First-principles data

| Formula | Symmetry | Case | measured | Functional | Remark | Result |
|---|---|---|---|---|---|---|
| LaRu2Zn2B | P4/mmm | - | - | r2SCAN | - | 11 component of the elastic stiffness tensor in Voigt notation 298 GPa; 12 component of the elastic stiffness tensor in Voigt notation 63.3 GPa; 13 component of the elastic stiffness tensor in Voigt notation 75.8 GPa; 33 component of the elastic stiffness tensor in Voigt notation 204 GPa; 44 component of the elastic stiffness tensor in Voigt notation 56.6 GPa; 66 component of the elastic stiffness tensor in Voigt notation 69.6 GPa |
| barite (BaSO<sub>4</sub>) | - | - | a = 8.884, b = 5.456, c = 7.157 Å (diffraction, on the paper's own axes) | r2SCAN | - | a 8.905 Å; lattice parameter b 5.455 Å; c-axis length 7.176 Å |
| Rb<sub>2</sub>Bi<sub>2</sub>Se<sub>3</sub>O<sub>9</sub>F<sub>2</sub> | Cm | - | - | r2SCAN | - | maximum Pockels coefficient r<sub>max</sub> 24.1 pm/V; max. electro-optic FOM (n³r) 159 pm/V; largest electro-optic n³r normalised to the permittivity along the field 6.52 pm/V |
| Sr2ZnN2 | I4/mmm | - | - | HSE06 + spin-orbit coupling | - | undoped conductivity σ divided by scattering time τ at 900 K 0.00033 ×10¹⁸ per Ω m s |
| Ir<sub>6</sub>YB<sub>5</sub> | C2/m | 193Ir Mössbauer effect | - | r2SCAN | - | average Mössbauer isomer shift (IS) referenced to iridium metal 0.10 mm/s |
| WO<sub>3</sub> | P2<sub>1</sub>/c | - | WO3 (triclinic, P-1): density 7.16 g/cm³ | r²SCAN+U | - | ρ 7.16 g/cm^3 |
| O1-NiO<sub>2</sub> | P-3m1 | substitutional C impurity at the O site, atomic chemical potentials pinned by the products of host decomposition | - | r²SCAN+rVV10 with HSE06 band edges | further charges may be stable | E<sub>form</sub> (E<sub>F</sub> at midgap) 9.76 eV |
| HgAgSbSe<sub>2</sub> | P2<sub>1</sub>/m | - | - | r²SCAN+rVV10 | - | V/N 28 Å³/atom |
| Rh<sub>2</sub>InLi<sub>3</sub>O<sub>6</sub> | C2/m | - | - | r2SCAN | - | oxygen 2p occupation number per atom 5.0; barycentre of the filled part of the O 2p band referenced to the valence band edge E<sub>v</sub> -3.90 eV |
| AmSi2 | I41/amd | - | - | r2SCAN | - | C<sub>abs</sub>/V of a small sphere in water (400–700 nm) 16 μm²/μm³; C<sub>abs</sub>/V of a small sphere in water (700–1350 nm) 4.5 μm²/μm³ |
| GdLiCs<sub>2</sub>At<sub>6</sub> | Fm-3m | - | - | r²SCAN+rVV10 | - | cesium 5p occupation number per atom 6.0; barycentre of the filled part of the Cs 5p band referenced to the valence band edge E<sub>v</sub> -7.99 eV; gadolinium 5d occupation number per atom 1.9; barycentre of the filled part of the Gd 5d band referenced to the valence band edge E<sub>v</sub> -2.30 eV; gadolinium 4f occupation number per atom 7.1; barycentre of the filled part of the Gd 4f band referenced to the valence band edge E<sub>v</sub> -4.94 eV |
| stibnite Sb<sub>2</sub>S<sub>3</sub> | - | - | - | r²SCAN+rVV10 | - | shear modulus μ 17 GPa; Young's modulus E 42 GPa |
| columbite-type CaNb<sub>2</sub>O<sub>6</sub>(010)/rhombohedral Al<sub>2</sub>O<sub>3</sub>(01-12) junction | - | - | - | r²SCAN+rVV10 with HSE06 band edges | - | VBM of CaNb<sub>2</sub>O<sub>6</sub> relative to Al<sub>2</sub>O<sub>3</sub> -0.60 eV; CBM of CaNb<sub>2</sub>O<sub>6</sub> relative to Al<sub>2</sub>O<sub>3</sub> -3.51 eV |
| amorphous Al0.5Si0.5O1.27N0.32 on GaN | - | - | - | r²SCAN with hybrid band edges | a learned potential made the glass; this method failed a lab check: barrier for electrons | conduction band discontinuity (Al<sub>0.5</sub>Si<sub>0.5</sub>O<sub>1.27</sub>N<sub>0.32</sub> relative to GaN) 3.08 eV |
| Rb3LiNp3S8 | R-3m | - | - | r²SCAN+rVV10 | - | NN Np–S separation 2.68 Å; NN Li–S separation 2.79 Å; NN Rb–S separation 3.27 Å |
| NiRhAl2 | Pmma | - | - | r2SCAN | - | Ni 3d contribution to N(E<sub>F</sub>) in states per eV per Ni atom 0.67; Rh 4d contribution to N(E<sub>F</sub>) in states per eV per Rh atom 0.39; Al 3p contribution to N(E<sub>F</sub>) in states per eV per Al atom 0.22 |